Task: estimate the r2SCAN result for orthorhombic Cu3 Ir18 Ta19 (Pmm2, #25).
Answer: magnetic moment per atom 0.00 μB per atom

Q: What does r2SCAN+rVV10 with HSE06 band edges give for Fdd2 PtF₄(010) on a P4₂/mnm TiO₂(101) substrate?
A: The band offset VBM(PtF₄) − VBM(TiO₂) is -0.00778 eV and the band offset CBM(PtF₄) − CBM(TiO₂) is -0.0804 eV.

Q: What does SOGGA give for rhombohedral ordered Ba₀.₅Ca₀.₅F(101̄0) (R3̄m, #166) (3.8 Å thin film)?
A: The work function φ is 2.48 eV.

Q: What does r2SCAN+rVV10 shifted to the HSE06 gap give for monoclinic In1 O4 Tl5 (C2/m, #12)?
A: The n (E ∥ b, λ = 589 nm) is 3.21, the principal refractive index at 589 nm (axis inclined 20° to c) is 3.33 and the refractive index for 589 nm light polarised at an angle of 32° to the a-axis is 3.39.

Task: estimate the r2SCAN result for the (110) surface of Sr2Pa2O7 (Fd-3m) (remark: may be polar).
Answer: surface formation energy 1.37 J/m2

Task: estimate the r2SCAN result for L12 FeNi₃.
Answer: magnetic moment at the Fe site 3.19 μ_B and magnetic moment at the Ni site 0.81 μ_B
As measured, it has an ordered moment of 2.97 μB (for Fe, neutron diffraction) and an ordered moment of 0.65 μB (for Ni, neutron diffraction).

Q: What does HSE06 give for a thin (001)-oriented layer of Hf2 Zn3 (approximately 8 Å thick, with In on the outermost Zn sites)?
A: The computed bandgap is 0.00 eV.

Task: estimate the r2SCAN result for orthorhombic F7 Pu2 Rb1 (Cmmm, #65).
Answer: Nv at 300 K 2.9e+21 cm^-3 and energy offset ΔE to the next same-spin valence band 0.00 eV

Task: estimate the HSE06 result for K2TlMnCl8 (P-1).
Answer: computed bandgap 2.06 eV

Task: estimate the a dielectric-dependent hybrid + spin-orbit coupling result for the La₀.₅Bi₀.₅ScO₃/BiInO₃ heterojunction on a (001) La₀.₅Bi₀.₅ScO₃ substrate (remark: this method failed a lab check: barrier for electrons).
Answer: band offset CBM(BiInO₃) − CBM(La₀.₅Bi₀.₅ScO₃) -0.219 eV

Q: What does r2SCAN give for LaCuIn (P-62m)?
A: The interband part of Im ε(ω) at a photon energy of 3 eV is 11 and the interband part of Im ε(ω) at a photon energy of 5 eV is 6.7.

Task: estimate the rVV10 result for monoclinic Nb1 O1 S1 (Pm, #6).
Answer: V/N 17.1 Å³ per atom

Q: What does r2SCAN give for Ga4InAl2N7 (R3m)?
A: The lowest ω_opt(Γ) (< 0 if imaginary) is 76.30 cm^-1 and the phonon thermal conductivity along the c-axis at 300 K is 7.618 W/(m K).

Q: What does r2SCAN give for tetragonal CsN₃ (I4/mcm, #140)?
A: The energy above the convex hull is 0.0 meV/atom, the crystal binding energy relative to isolated atoms is 3.95 eV atom⁻¹ and the ρ_calc is 3.32 g/cm³.
Measurements on it find a density of 3.5 g/cm³ (approximate).

Task: estimate the r2SCAN result for orthorhombic Cu1 Nd2 Rb1 S4 (Cmcm, #63).
Answer: electron density-of-states effective mass 0.84 m_0, effective density of states in the conduction band at 300 K 1.9e+19 cm^-3, gap to the next-higher conduction band 0.00 eV, hole eff. mass 1.9 m_0, hole DOS effective mass 2.2 m_0 and Nv at 300 K 8.1e+19 cm^-3

Q: What does HSE06 give for interstitial Au in SrAu2O4 (I41/a)?
A: The (+1/0) defect level above the top of the valence band is 2.56 eV, the donor ionization energy (+1/0) is 0.70 eV, the acceptor ionization energy (0/-1) is 2.95 eV and the (0/-1) defect level below the bottom of the conduction band is 0.30 eV.

Task: estimate the r2SCAN result for orthorhombic Cr1 Fe11 La1 (Imm2, #44).
Answer: ρλ figure of merit along the worst transport axis 24.8 ×10⁻¹⁶ Ω m² and spin polarization of the current 70 %

Q: What does r2SCAN give for tetragonal Ga1 Ir1 Ni1 Ti1 (I4̄m2, #119)?
A: The Fermi-level density of states is 0.19 per eV per atom.

Q: What does r2SCAN give for tetragonal Ga8 Zn1 (I4/mmm, #139)?
A: The Fermi-level density of states is 0.34 per eV per atom.

Task: estimate the r2SCAN result for orthorhombic Ba1 O4 Tm2 (Pnma, #62).
Answer: root-mean-square displacement of Ba along one axis at 0 K 0.034 Å, root-mean-square displacement of Tm along one axis at 0 K 0.029 Å and root-mean-square displacement of O along one axis at 0 K 0.056 Å

Task: estimate the r2SCAN+U result for triclinic Ag2 Ni1 O6 Te1 (P1̄, #2).
Answer: elastic tensor component C45 -0.1 GPa, elastic tensor component C46 2.4 GPa and elastic tensor component C56 0.9 GPa

Task: estimate the r2SCAN result for orthorhombic Pd2 Rh1 S4 (Imma, #74).
Answer: Fermi-level density of states 0.57 per eV per atom

Q: What does r2SCAN give for cubic B1 La2 Rh6 (Fm3̄m, #225)?
A: The EFG tensor eigenvalue Vzz for La is 0.00 ×10²¹ V/m², the EFG tensor eigenvalue Vzz for Rh is -5.75 ×10²¹ V/m², the Rh quadrupolar asymmetry parameter ηQ is 0.00 and the EFG tensor eigenvalue Vzz for B is 0.00 ×10²¹ V/m².

Task: estimate the MACE-MPA-0 (machine-learned potential) result for trigonal Au9 Li1 Pd2 (P3̄m1, #164).
Answer: lowest ω_opt(Γ) (< 0 if imaginary) 46.92 cm^-1